Simulation summary

Q: What does DFT (r2SCAN) give for Fe₂CoNi₈ in C2/m?
A: The log moment slope with log volume is 0.56 and the hydrostatic bulk modulus is 211 GPa.

Q: What does DFT (r2SCAN) give for Fe2Rh9Ir in P4/mmm?
A: The log moment slope with log volume is 0.85 and the hydrostatic bulk modulus is 261 GPa.

Task: estimate the DFT (r2SCAN) result for NbMnNi₄ in C2/m.
Answer: log moment slope with log volume 0.92 and hydrostatic bulk modulus 189 GPa

Task: estimate the r2SCAN+rVV10 result for Ba₈Pd₃Au in R-3m.
Answer: log moment slope with log volume -1.82 and hydrostatic bulk modulus 12.8 GPa

Task: estimate the DFT (r2SCAN) result for Fe12P5 in R32.
Answer: log moment slope with log volume 1.18 and hydrostatic bulk modulus 175 GPa

Task: estimate the DFT (r2SCAN) result for ScNi₆In₆ in Immm.
Answer: log moment slope with log volume 3.07 and hydrostatic bulk modulus 123 GPa

Task: estimate the DFT (r2SCAN) result for Sc₂Cr₄Si₅ in Ibam.
Answer: log moment slope with log volume 5.52 and hydrostatic bulk modulus 106 GPa

Experiment gives Fe5Si3 (P63/mcm) a bulk modulus of 172 GPa (Synchrotron XRD to 96 GPa).
Task: estimate the DFT (r2SCAN) result for Fe5Si3 in Cmmm.
Answer: log moment slope with log volume 1.74 and hydrostatic bulk modulus 250 GPa